NaFe11O16 (space group C2), pH: 7; a Pourbaix diagram (r2SCAN+U, with tabulated energies of ions and oxides); driving force to decompose in water at pH 7 and 1.23 V 0.14 eV per atom; share of its atoms other than O and H that dissolve or leave as gas at pH 7 and 1.23 V 8 %; volume of the solids with oxygen that it turns into at pH 7 and 1.23 V, over its own 0.9